Simulation summary

Within DFT-LDA, HfTiS4 (Imma) (remark: doubtful: the cell and its end members may not have kept one structure) is found to have an alloy formation enthalpy from the Fd-3m parent compounds TiS2 and HfS2 of 12.92 meV/atom.
Within r²SCAN+rVV10, MgZn3Te4 (I-42m) is found to have a pressure derivative of the highest mode frequency of 8.4 cm-1/GPa, a mode gamma of the highest-energy phonon of 1.53, a γ_min for phonon modes with ω ≥ 50 cm-1 of -1.9 and a bulk modulus (K) of 48 GPa.
Sc3Se2S2 (C2/m) was studied in WC, where its electronic DOS in a window of about ±0.2 eV centered on the Fermi energy equals 0.296 states/eV per atom.
Yb2MgRuO6 (R-3) was studied in r2SCAN meta-GGA, where its E(VB) − E(VB−1) in the spin channel of the valence-band maximum equals 0.48 eV.
HgAlICl4 (C2/m) was studied in r²SCAN+rVV10, where its NN Al–Cl separation equals 2.10 angstrom and its NN Hg–I separation equals 2.68 angstrom.
Within r2SCAN meta-GGA, NaCrTiS4 (Cm) is found to have an electric field gradient V_zz at Na of -0.71 ×10²¹ V/m², an asymmetry parameter of the electric field gradient at Na of 0.37, an absolute value of eQV_zz/h at the sodium nucleus of 1.79 MHz, a highest-frequency Na NQR line of 0.913 MHz, an electric field gradient V_zz at Cr of 1.34 ×10²¹ V/m² and an asymmetry parameter of the electric field gradient at Cr of 0.82.
Within r²SCAN+rVV10, calcium formate (P4_32_12) (remark: without LO-TO splitting) is found to have a highest Γ-point phonon frequency of 2997 cm-1.
TiAlC2 (P4/mmm) was studied in PET-OMat-S (machine-learned potential), where its E_f equals -0.11 eV/atom.
Within r2SCAN meta-GGA, Cr2ZnN (R3m) is found to have a magnetic moment of 0.00 μB per atom.
Within r²SCAN+U+rVV10, HgTi2Br6 (C2/m) is found to have a convex hull distance ΔE_hull of 83 meV/atom, a crystal density of 4.04 g/cm³ and a ΔE_f with SOC of -1.176 eV/atom.
In the lab, HgSe (zinc blende, F-43m) shows a bulk modulus of 51.6 GPa (high-pressure elastic constant measurement). cinnabar-type mercury selenide was studied in r²SCAN+rVV10, where its bulk modulus B equals 25 GPa.
Within r2SCAN meta-GGA, Ti3Ni4Bi4 (I-42m) is found to have a vib. free energy (50 K) of 31 meV/atom, a vib. free energy (100 K) of 27 meV/atom, a vib. free energy (200 K) of 8 meV/atom, a vib. free energy (298 K) of -21 meV/atom, a vib. free energy (600 K) of -155 meV/atom and a vib. free energy (1000 K) of -393 meV/atom.
sodium yttrium fluoride (P4/mmm) was studied in CAM-B3LYP, where its computed band gap equals 12.36 eV.
Within r2SCAN meta-GGA, MoRuGe (F-43m) is found to have an E_f of -0.15 eV/atom.
the KAgO(101)/ScAl3N4(010) [wurtzite (11-20)] interface was studied in r²SCAN+rVV10, where its ideal work of separation equals 1.15 J/m^2, its shortest nearest-neighbor distance across the interface equals 1.76 angstrom and its interfacial dipole energy equals -2.53 eV.
CaCu2AlSi (Imm2) was studied in r2SCAN meta-GGA, where its E_f equals -0.34 eV/atom.
Within r2SCAN meta-GGA, In5Al2P4As3 (R3m) is found to have a directionally averaged hole effective mass (harmonic mean) of 0.203 mₑ.
Within r²SCAN+rVV10, BaCu (P6_3/mmc) is found to have an area-normalized exfoliation energy of 38.8 meV/Å² and a non-dispersion part of the exfoliation energy of 31.1 meV/Å².
TaRhPd2 (P4/mmm) was studied in r2SCAN meta-GGA, where its electric field gradient V_zz at Pd equals -7.49 ×10²¹ V/m², its asymmetry parameter of the electric field gradient at Pd equals 0.39, its absolute value of eQV_zz/h at the palladium nucleus equals 120 MHz and its highest-frequency Pd NQR line equals 34.9 MHz.
Sr5Nb4O15 (P-3c1) was studied in r2SCAN meta-GGA, where its vib. free energy (50 K) equals 60 meV/atom, its vib. free energy (100 K) equals 58 meV/atom, its vib. free energy (200 K) equals 47 meV/atom, its vib. free energy (298 K) equals 27 meV/atom, its vib. free energy (600 K) equals -69 meV/atom and its vib. free energy (1000 K) equals -253 meV/atom.
Y5MgPd6 (Immm) was studied in r2SCAN meta-GGA, where its cell volume per atom equals 20.6 Å3/atom.
Within r²SCAN+U+rVV10, KCu2FeCl6 (P-1) is found to have a magnetisation μ_0M of 0.26 T and a degree of spin polarisation at the Fermi energy of -100 %.
K2SrIn7 (Cmcm) was studied in r2SCAN meta-GGA, where its In–In nearest-neighbor distance equals 2.94 angstrom, its NN Sr–In separation equals 3.50 angstrom and its NN K–In separation equals 3.52 angstrom.
Within HSE06+D3, a sheet of MoSeTe (Pnnm) (3 layers) is found to have a cleaving energy of 0.36 J/m^2.
Within r²SCAN+rVV10 with HSE06 band edges, the gallium antimonide (110)/indium phosphide (110) interface is found to have a valence band offset of the film with respect to the substrate of 1.08 eV.
Within r2SCAN meta-GGA, KBiP4O12 (P2_1/c) is found to have a bulk modulus B of 57 GPa.
Within r²SCAN+rVV10, the (2 1 1) Ga4Bi3As surface (P-43m) is found to have a surface formation energy of 0.67 J/m^2.
RbCuBr2 (C2/c) was studied in r²SCAN+rVV10, where its modulus of rigidity (G) equals 6 GPa and its Young's modulus E equals 15 GPa.
YZrCu2 (Amm2) was studied in HSE06 hybrid DFT, where its E_f equals -0.09 eV/atom.
Within r²SCAN+rVV10, NaPmTe2 (R-3m) (remark: 4f levels left out) is found to have a convex hull distance ΔE_hull of 0.0 meV/atom, a crystal density of 5.42 g/cm³ and a ΔE_f with SOC of -1.567 eV/atom.
Measurements on NaLiYb2F8 (Cmcm) find a volume of 12.33 Å³/atom (diffraction). NaLiYb2F8 (Cmcm) was studied in r2SCAN meta-GGA, where its cell volume per atom equals 12.2 Å3/atom.
SrLaIr4Ge4 (Cmmm) was studied in DFT (PBEsol) (remark: without LO-TO splitting), where its highest Γ-point phonon frequency equals 261 cm-1.